Compound & Symmetry & Case & experimental value & Theory & Remark & Result \\
\hline
tetragonal Ca$_2$ZnN$_2$(001) on top of rhombohedral Ga$_2$O$_3$(0001) & - & - & - & r²SCAN+rVV10 & - & work of separation 1.80 J/m²; shortest distance across 1.88 Å; interface dipole -1.19 eV \\
Ba$_4$Nb$_2$TeO$_{12}$ & #160 & Ba monovacancy, Wyckoff position 3a at (0, 0, 0.15), chemical potentials most favourable to the defect & - & r²SCAN with HSE06 band edges & - & formation energy with Fermi level in mid gap 1.50 eV \\
intermetallic Sr$_2$MgAu$_2$Zn & #72 & - & - & r²SCAN & metallic, and in good metals electrons carry most of the heat & bulk over shear modulus 3.09; longitudinal sound speed 3.03 km/s; transverse sound speed 1.44 km/s; mean sound speed 1.62 km/s; Debye temperature 164 K; minimum lattice thermal conductivity 0.38 W/(m K) \\
CaIn$_5$S$_8$ (calcium indium sulfide) & #216 & - & - & r²SCAN+rVV10 & - & absorption of a small sphere in water (400 to 700 nm) 1.7 μm²/μm³; absorption of a small sphere in water (700 to 1350 nm) 6.3 μm²/μm³ \\
(NO)(IF5)(NO3) & P-1 & - & - & r²SCAN+rVV10 & - & energy above hull 27 meV/atom; cohesive energy 3.19 eV/atom; density 3.30 g/cm³; formation energy with spin-orbit coupling -0.947 eV/atom \\
SrIn$_2$As$_2$O$_7$ & #155 & - & - & r²SCAN shifted to the HSE06 gap & - & refractive index at long wavelengths 1.76; electronic permittivity 3.11; refractive index at 589 nm 1.80; birefringence at long wavelengths 0.067; birefringence at 589 nm 0.076; Abbe number 26 \\
Na$_2$Nd$_2$TbTe$_2$Se$_3$ & #160 & wavelength: 633, thickness: 10 & - & r²SCAN & - & least plasma energy over polarisations 0.12 eV; ratio of the second-greatest to the greatest of the three principal plasma energies 1; width of the clear window above the lowest plasmon 0.00 eV; reflectance at 633 nm 34 %; plasmonic quality −ε1/ε2 at 633 nm 0.00; lightness L* 51 \\
Cu$_2$ZnGeTe$_4$ & #121 & - & - & PET-MAD-S 1.6 (machine-learned potential) & - & lowest optical phonon at the zone centre (negative if imaginary) 59.90 cm⁻¹ \\
SrSO$_4$ & #14 & - & SrSO4 (celestite, Pnma): longitudinal speed of sound 5.02 km/s (isotropic polycrystalline average), transverse speed of sound 2.33 km/s & r²SCAN & - & bulk over shear modulus 1.98; longitudinal sound speed 5.40 km/s; transverse sound speed 2.96 km/s; mean sound speed 3.30 km/s; Debye temperature 415 K; minimum lattice thermal conductivity 1.1 W/(m K) \\
CaHfZr2N4 & Imma & - & - & r²SCAN & - & states at the Fermi level 0.22 per eV per atom \\
intermetallic Ce$_2$Pt$_4$ZnSn$_3$ & #115 & - & - & DFT-LDA & doubtful: it includes the strain energy of another functional's geometry & formation energy -0.72 eV/atom \\
NaInP$_2$S$_6$ & #43 & - & - & HSE & - & calculated band gap 3.34 eV \\
In$_3$GaP$_3$Bi & #25 & - & - & SCAN & - & density of states within about 0.2 eV of the Fermi level 0.036 states/eV per atom \\
LiBaHoTe$_3$ (lithium barium holmium telluride) & #63 & - & - & r²SCAN+rVV10 & - & volume 31.6 Å³/atom \\
RhB & P63/mmc & - & - & r²SCAN & - & wavelength (dip in reflectance) 580 nm; reflectance (dip in reflectance) 42 % \\
intermetallic CaRh$_4$In & #216 & - & - & r²SCAN & - & formation energy -0.31 eV/atom \\
GaIn3As3Sb & P3m1 & - & - & SevenNet-0+D3(BJ) (machine-learned potential) & - & lowest optical phonon at the zone centre (negative if imaginary) 26.55 cm⁻¹ \\
BaCuF$_6$ (barium copper fluoride) & #166 & - & - & r²SCAN & - & quadrupole coupling size (Cu) 1.87 MHz; highest NQR line (Cu) 0.936 MHz; field gradient Vzz (F) 22.2 ×10²¹ V/m²; field gradient's asymmetry (F) 0.17 \\
tellurobismuthite (Bi$_2$Te$_3$) & - & - & C11 68.5 GPa (280 K, ultrasound), C12 21.77 GPa (single crystal, 300 K), C13 27.04 GPa (single crystal, 300 K, sound velocity), C33 52 GPa (Brillouin scattering near the c axis), C44 25 GPa (Brillouin scattering near the c axis), C66 23.35 GPa (single crystal, 300 K, sound velocity) & RPBE & it relaxed far from the starting structure; from a calculation that gave no moduli & elastic constant C11 39.6 GPa; elastic constant C12 9.0 GPa; elastic constant C13 0.4 GPa; elastic constant C33 1.4 GPa; elastic constant C44 0.0 GPa; elastic constant C66 15.3 GPa \\
Ba$_2$MgS$_2$I$_2$ (100) & #139 & thickness t = 9.9 Å & - & HISS & - & calculated band gap 3.97 eV \\
Ho12Pt7In & I4/mcm & - & - & r²SCAN & - & electrons per atom (filled shells, In 5p) 2.5; band centre from the Fermi level (filled shells, In 5p) -1.73 eV \\
intermetallic Ti$_3$V$_3$Au$_2$ & #25 & - & - & r²SCAN & - & electrons per atom (filled shells, Ti 3d) 3.0; band centre from the Fermi level (filled shells, Ti 3d) -1.41 eV; electrons per atom (filled shells, V 3d) 4.0; band centre from the Fermi level (filled shells, V 3d) -1.28 eV; electrons per atom (filled shells, Au 5d) 9.4; band centre from the Fermi level (filled shells, Au 5d) -5.69 eV \\
Mn$_3$I$_7$Br & #156 & - & - & r²SCAN+U+rVV10 & - & mean Bader charge (Mn) 1.23 e; mean Bader charge (I) -0.43 e; mean Bader charge (Br) -0.67 e \\
BaLa2Te4 & Cmcm & - & - & r²SCAN+rVV10 & - & mean Bader basin volume (Ba) 29.8 Å³; mean Bader basin volume (La) 23.7 Å³; mean Bader basin volume (Te) 49.5 Å³ \\